- cubic praseodymium aluminate: DFT (r2SCAN) V/N 10.6 A^3/atom; vs observed: PrAlO3 (R-3c): volume 10.78 Å³/atom (diffraction)
- Cs2AgAsCl6 (P4mm): r2SCAN+rVV10 V/N 28.2 A^3/atom